First-principles data

* AlTi₂N MAX phase, (0001) plane strained biaxially by -1%: HSE06 calculated band gap 0.0 eV; vs experiment: unstrained AlTi2N (MAX phase, P63/mmc): band gap = 0 eV (a metal, no gap)
* LaAsO₃ [R3m, #160]: HSE06 calculated band gap 5.3 eV
* α-zirconium nitride chloride [Pmmn, #59]: HSE06 calculated band gap 2.9 eV; vs experiment: ZrNCl (R-3m): band gap = 3.0 eV
* Rb₂SiP₄O₁₃ [P-1, #2]: HSE06 calculated band gap 7.3 eV
* ZnBeTe2 [I-42d]: G0W0 with spin-orbit coupling calculated band gap 2.9 eV
* Pu₂CuCsS₄ [Cmcm, #63]: HSE06 calculated band gap 1.0 eV
* Ag2CdGeSSe3 [Amm2]: HSE06 calculated band gap 1.1 eV
* MoV₂O₈ [Cmm2, #35], -0.75% uniaxial deformation along [010]: GW (G0W0 from HSE06) calculated band gap 2.7 eV
* Mn₂Ge (100) [I4/mmm, #139], thickness t = 8.8 Å: r2SCAN calculated band gap 0.0 eV
* Pu₂RbO₇ [Imma, #74]: HSE06 calculated band gap 2.2 eV
* AlGa₃InN₅ [R3m, #160]: AK13 calculated band gap 1.5 eV
* ZrSeTe [P3m1], -1.2% biaxial strain in the (0001) plane: MGGAC calculated band gap 0.0 eV
* AgScSe₂ [P-3m1, #164]: PBE0 calculated band gap 2.0 eV
* TlI [Cmcm]: HSE06 calculated band gap 2.6 eV; vs experiment: band gap = 2.8 eV
* SnThTl₂S₄ [P2/m, #10]: HSE06 calculated band gap 1.4 eV
* Ta₃CuO₈ [P2₁/c, #14]: r2SCANh calculated band gap 1.9 eV